Simulation summary

amorphous Si48B27N25 at 2.576 g/cm³ was studied in r²SCAN+rVV10 (remark: a learned potential made the glass; this method failed its lab check; its conductivities tend to be low), where its κAF at 100 K equals 0.439 W/mK, its κAF at 150 K equals 0.638 W/mK, its κAF at 200 K equals 0.770 W/mK, its κAF at 250 K equals 0.856 W/mK, its κAF at 400 K equals 0.985 W/mK and its κAF at 500 K equals 1.02 W/mK.

Within r2SCAN, the (001) surface of LaPd2SbP in P4/nmm (ending in half a plane of Pd over Sb) is found to have a workfunction of 4.59 eV.

Ag2CdSiSeS3 in Cm, No. 8 was studied in r2SCAN, where its hole effective mass along the b axis equals 0.56 m_0, its mh* (∥ a) equals 1.1 m_0 and its effective mass of holes along c* equals 11 m_0.

Within r2SCAN, Co3Al2Se6 in R3, No. 146 (spins up-up-down) is found to have a magnetic moment of 0.27 μ_B/atom.

Within HSE06, the (001) face of C6H16Ag2Cl4N2 in P21/c, No. 14 (top layer Cl, then H, from the bulk band edges) is found to have a surface ionisation energy of 7.24 eV.

Within r²SCAN + SOC, hole carriers in VP2 in C2/m, No. 12 (remark: The undoped crystal's own electrons and holes change the coefficient by 10 μV/K or more up to 10²¹ per cm³ at 300 K, up to 10²¹ at 600 K and up to 10²¹ at 900 K, and the second set's often at heavier doping and lower temperature too. Those values, of which some even have their sign reversed, hang on the overlap, and on giving electrons and holes the same relaxation time. r2SCAN can close a real gap. HSE06 gives these bands no gap) is found to have a thermopower at 900 K for a doping level of 1e+18 cm⁻³ of -7 μV K⁻¹, a thermopower at 900 K for a doping level of 1e+19 cm⁻³ of -6 μV K⁻¹, a thermopower at 900 K for a doping level of 1e+20 cm⁻³ of 0 μV K⁻¹ and a thermopower at 900 K for a doping level of 1e+21 cm⁻³ of 50 μV K⁻¹.

Ag8GeS6 in Pmn21, No. 31 was studied in HSE06, where its calculated band-gap energy equals 1.19 eV. In experiments on Ag8GeS6 (α''), the optical gap is 1.48 eV (293 K, absorption edge).

Within r2SCAN, CuAl5Se8 in C2 is found to have an electron–LO-phonon coupling constant αe of 0.491, a polaron binding energy for electrons of 20 meV, a m*_pol (electron) of 0.28 m_0 and a mean polar LO phonon energy of 40 meV.

Ac2UPuN4 in P2/m was studied in HSE06, where its calculated band-gap energy equals 0.00 eV.

C replacing As (C_As) in Cd2GeSiAs4 in I-4, No. 82 (in the growth that favours it most) was studied in r²SCAN+rVV10 with HSE06 band edges, where its defect formation enthalpy with the Fermi energy at midgap equals 2.46 eV.

Ca2MgZnGa4Al2 in C222, No. 21 was studied in PBEsol, where its DOS within ~0.4 eV of EF equals 0.250 states/eV per atom, its VRH shear modulus G equals 45.71 GPa, its Hill Young's modulus EH equals 110.0 GPa, its maximum zone-centre phonon frequency ω_max of the modelled cell equals 319.4 cm⁻¹, its CaMgGa2Al–CaZnGa2Al mixing energy (I-4m2 endmembers as reference) equals 5.641 meV/atom and its Hill-averaged Poisson ratio equals 0.203.

TlFe2S2 in Cmcm was studied in r2SCAN, where its elastic constant C11 equals 95.1 GPa, its elastic constant C12 equals 30.6 GPa, its elastic constant C13 equals 25.4 GPa, its elastic constant C22 equals 60.1 GPa, its elastic constant C23 equals 31.6 GPa and its elastic constant C33 equals 102 GPa.

HoRu3B2 in P6/mmm, No. 191 was studied in r2SCAN, where its electron-phonon interaction constant λel-ph equals 0.73, its partial λ of the lowest three phonon branches relative to λ_tot equals 44 %, its critical temperature for superconductivity with the 4f electrons treated as nonmagnetic equals 3.7 K, its anisotropic superconducting Tc neglecting 4f magnetic moments equals 5.5 K, its McMillan Tc neglecting 4f magnetic moments equals 4.3 K and its Allen–Dynes Tc neglecting 4f magnetic moments equals 4.5 K.

Within r²SCAN+rVV10, zinc-blende ZnO is found to have a Wad on Ag(111) (r²SCAN+rVV10) of 1.13 J/m2, an interfacial energy γ with the silver (111) surface calculated using r2SCAN+rVV10 of 1.40 J/m2 and a wetting ratio Wad/2γ with Ag(111) (r²SCAN+rVV10) of 0.48.

Within r2SCAN, AgZnAl in P3m1, No. 156 is found to have a mean Ag Bader volume of 18.5 Å³, a mean Zn Bader volume of 15.9 Å³ and a mean Al Bader volume of 13.1 Å³.

Within MACE-MPA-0 (machine-learned potential), BaMg2P2O8 in P-3, No. 147 is found to have a lowest zone-center optical phonon frequency (negative if imaginary) of 66.34 cm⁻¹.

FeSnWO6 in C2/c was studied in HSE06, where its maximum absolute local magnetic moment on Fe (atomic-sphere integration) equals 3.52 Bohr magnetons.

Within r2SCAN, TaNb2Mn9 in R-3m is found to have a normalized volume derivative of the magnetic moment, (V/M)(dM/dV) of 2.06 and a bulk modulus B of 82.5 GPa.

Within r²SCAN+U, Mn5O8 in C2/m, No. 12 is found to have a V/N of 10.5 Å³ per atom. Measurements on Mn5O8 (C2/m) find a volume of 10.42 Å³/atom (diffraction).

Within r2SCAN, MgCu5 in R32, No. 155 is found to have a 3d-projected local density of states at the Fermi level per eV per copper atom of 0.084.

antiperovskite Mn3InN was studied in r2SCAN, where its electric field gradient Vzz at Mn equals -6.16 ×10²¹ V/m², its EFG asymmetry parameter η at the Mn site equals 0.14, its Mn NQCC (absolute value) equals 49.2 MHz, its maximum manganese nuclear quadrupole resonance (NQR) frequency equals 14.7 MHz, its electric field gradient Vzz at In equals 2.37 ×10²¹ V/m² and its EFG asymmetry parameter η at the In site equals 0.00.

Within r²SCAN with HSE06 band edges, Cl replacing O (Cl_O) in NaI3O8 in P-4, No. 81 (site 4h at 0.27 0.43 0.79, in equilibrium with the phases into which the crystal would decompose) is found to have a defect formation enthalpy with the Fermi energy at midgap of 1.96 eV.

Within r2SCAN, CrIr5 in Cmmm is found to have a normalized volume derivative of the magnetic moment, (V/M)(dM/dV) of 3.03 and a bulk modulus B of 325 GPa.

Within r2SCAN, Rh2VSi in I4/mmm is found to have a V/N of 13.1 Å³ per atom.